What is the electron affinity of phosphorus? It is 0.75 eV.

The electron affinity of germanium is 1.23 eV.